Calculated properties

Experimentally, FeCl2 (R-3m) has a saturation moment per atom of 1.467 μB (single crystal, in a saturating field, 4.2 K, saturation magnetisation above the metamagnetic transition). r²SCAN+rVV10 gives iron dichloride (P-6m2, No. 187) a net magnetic moment of 0.00 μB/atom.
r²SCAN predicts that KAg3O2 (Ibam, No. 72) has a theoretical band gap of 0.94 eV.
PBEsol gives beta-MgPd3 (remark: doubtful) a density of states within about 0.4 eV of the Fermi level of 0.825 states/eV per atom.
Experimentally, NaH (NaCl type, Fm-3m) has a formation enthalpy of -56.6 kJ/mol (298 K). rev-vdW-DF2 predicts that NaH (P63/mmc) has a formation energy of -0.23 eV/atom.
PBEsol+DMFT at 600 K with a fixed double counting, paramagnetic gives ThFe3Co2 (P6/mmm) (double counting: fixed, kelvin: 600) a paramagnet's gap by DMFT of 0.0 eV, a mass enhancement by DMFT of 3.4, an electronic heat capacity coefficient γ by DMFT, per formula unit of 136.7 mJ/(mol K²), a paramagnet's largest lasting local moment along one axis by DMFT of 1.8 μB and a largest instantaneous local moment along one axis by DMFT of 2.35 μB.
Experimentally, MnPd (CuAuI type, P4/mmm) has an ordered moment of 4.4 μB (for Mn, 298 K, neutron diffraction). r²SCAN gives L10 MnPd (P4/mmm) a largest atomic moment of 4.12 μB, a magnetisation of 0.00 T, a size of the spin polarisation at Fermi level of 0.0 % and a lead of parallel spins over the best other order of -170 meV per magnetic atom.
r²SCAN predicts that AgAuF6 (R-3) has a net magnetic moment of 0.00 μB/atom.
r²SCAN gives octalithium stannate (R-3, No. 148) an electronic permittivity by r2SCAN of 3.05.
r²SCAN predicts that ScCuGa3 (I4mm, No. 107) has a net magnetic moment of 0.00 μB/atom.
r²SCAN predicts that DyPaO4 (P4/mmm) (remark: 4f moments left out) has a net magnetic moment of 0.00 μB/atom.
As measured, CoPt3 (Pm-3m) has an ordered moment of 1.64 μB (for Co, polarized neutron diffraction) and a saturation magnetisation of 0.377 T. r²SCAN predicts that CoPt3 (Pm-3m) has a largest atomic moment of 2.30 μB, a magnetisation of 0.62 T, a size of the spin polarisation at Fermi level of 8 % and a lead of parallel spins over the best other order of 50 meV per magnetic atom.
PBE+D3(BJ) predicts that SiO2 (P6222) (remark: doubtful: it includes the strain energy of another functional's geometry) has an energy relative to the P6422 structure of 0.02 meV/atom.
PBEsol+DMFT at 600 K predicts that K2Cu3ScO6 (R-3m, No. 166) (double counting: following, kelvin: 600) has a magnetic ions' share of the states at the poorer edge of the gap by DMFT, taken as 0 if there is no gap or a wide band sets it of 0.0 %.
PBE+U predicts that Eu2RuIrGe2 (Pmc21, No. 26) has a net magnetic moment of 2.38 μB/atom.
Experiment gives unstrained InP (F-43m) a volume of 25.41 Å³/atom (diffraction). PET-MAD-S 1.6 (machine-learned potential) gives zincblende indium monophosphide (ε_biax = -1% in the (001) plane) a volume of 25.5 Å³/atom.
PBE+D3(BJ) gives GeSi2O6 (C2, No. 5) (+2% equibiaxial strain in (001), other strain components zero) (remark: doubtful) a hole mass (harmonic mean over directions) of 3.287 m_e.
PBE+D3(BJ) predicts that an ultrathin sheet of PbO-type iron monotelluride (2 layers thick) has a cleavage energy of 0.62 J/m2.
r²SCAN+rVV10 predicts that Ba2GaSbS5 (Pnma, No. 62) has a theoretical Kane energy of the transition across the least direct gap of 1.42 eV.
HSE06 predicts that LaCuNb2O7 (P4/mmm, No. 123) has a theoretical band gap of 1.45 eV.
HSE06@PBE gives KYS2 (R-3m, No. 166) (ε_biax = -0.75% in the (0001) plane) a theoretical smallest direct gap of 4.055 eV.
LDA gives an ultrathin sheet of hafnium(IV) telluride (P-3m1, No. 164) (5 layers thick) a cleavage energy of 0.38 J/m2.
MACE-MPA-0 (machine-learned potential) gives TiCuAl (I4mm, No. 107) a volume of 14.4 Å³/atom.
r²SCAN gives NaCl-type calcium monotelluride (0.5 GPa) a mean electron effective mass of 0.36 m_e.
r²SCAN predicts that SrCu (P63/mmc, No. 194) has a phonon-limited resistivity at 300 K of 11.9 μΩ cm.